NaTlHg2Cl8 [#2] by r²SCAN+rVV10 -> CBM effective mass 0.83 m_0
CsTlSiSeS2 [#12] by r²SCAN+rVV10 -> Vzz(Cs) 3.18 ×10²¹ V/m², EFG asymmetry (Cs) 0.03, magnitude of the Cs quadrupole coupling constant 0.264 MHz, max. NQR freq. (Cs) 0.057 MHz, Vzz(Tl) -11.6 ×10²¹ V/m², EFG asymmetry (Tl) 0.31
Sc6As2PS3 [#12] by r2SCAN -> worst-axis ρ0λ 18.4 ×10⁻¹⁶ Ω m²
Zr3Se [#82] by r2SCAN (remark: metallic, and in good metals electrons carry most of the heat) -> B/G 2.17, speed of sound (longitudinal) 5.17 km/s, transverse acoustic velocity 2.76 km/s, Debye sound velocity vD 3.09 km/s, Debye temperature TD 334 K, amorphous limit of the lattice thermal conductivity 0.79 W/(m K)
Sc5GeBi4 [#87] by r²SCAN+rVV10 -> number of electrons in occupied 6s states per Bi atom 1.7, mean energy of the filled bismuth 6s states measured from the Fermi level -10.62 eV, number of electrons in occupied 6p states per Bi atom 3.9, mean energy of the filled bismuth 6p states measured from the Fermi level -2.09 eV
Li4Gd3Si4 [#71] by r2SCAN -> worst-axis ρ0λ 89.8 ×10⁻¹⁶ Ω m²
LuAuSi [#187], hole transport by HSE06 + SOC -> Seebeck coefficient at 600 K and a carrier concentration of 1e+18 cm⁻³ -15 uV/K, Seebeck coefficient at 600 K and a carrier concentration of 1e+19 cm⁻³ -15 uV/K, Seebeck coefficient at 600 K and a carrier concentration of 1e+20 cm⁻³ -12 uV/K, Seebeck coefficient at 600 K and a carrier concentration of 1e+21 cm⁻³ 6 uV/K
TiNb2Ga2 [#127], (101) slab, film thickness 12.4 Å by PBEsol -> specific surface energy 2.45 J/m2
MgO, Na-B pair (NaMg–BMg) by HSE06 -> pair binding energy for p-type limit, EF = Ev (positive = bound) 0.87 eV, pair binding energy for EF = Ev + Eg/2 (positive = bound) 0.83 eV, pair binding energy for neutral pair from neutral constituents (positive = bound) 6.24 eV
NaLiAu2Pb2Te4 [#3], uniaxially strained by -2% along [100] by PET-OMat-S (machine-learned potential) -> lowest optical phonon frequency at Γ (imaginary shown as negative) 24.20 cm⁻¹
LaTiAsO2 [Cmcm] by r²SCAN + SOC (remark: The undoped crystal's own electrons and holes change the coefficient by 10 μV/K or more up to 10¹⁹ per cm³ at 300 K, up to 10²⁰ at 600 K and up to 10²⁰ at 900 K, and the second set's often at heavier doping and lower temperature too. Those values, of which some even have their sign reversed, hang on the overlap, and on giving electrons and holes the same relaxation time. r2SCAN can close a real gap. HSE06 gives these bands a gap of 0.04 eV) -> intrinsic c-axis conductivity per unit relaxation time (σc/τ) at T = 300 K 14 ×10¹⁸ per Ω m s, intrinsic c-axis conductivity per unit relaxation time (σc/τ) at T = 600 K 22 ×10¹⁸ per Ω m s, intrinsic c-axis conductivity per unit relaxation time (σc/τ) at T = 900 K 31 ×10¹⁸ per Ω m s
1T-WSe2 [#164] by r²SCAN+rVV10 -> mean atomic volume 20.8 Å³/atom; vs experiment: WSe2 (P63/mmc): volume 20.15 Å³/atom (diffraction)
wurtz-stannite Cu2CdSiSe4, antisite Si on the Cu sublattice (SiCu) by r²SCAN with HSE06 band edges (remark: further charges may be stable) -> luminescence band width at 300 K for capture of an electron by the defect with charge +3 0.38 eV
AgCuS [#62] by HSE06 + SOC -> intrinsic carrier density at 600 K 4.9e+14 cm⁻³, intrinsic carrier density at 900 K 5.8e+16 cm⁻³
GaCrSnO6 [P42nm] by HSE06 -> theoretical energy band gap 1.03 eV
Ta2Ti2GeSi [#99] by SCAN -> theoretical energy band gap 0.00 eV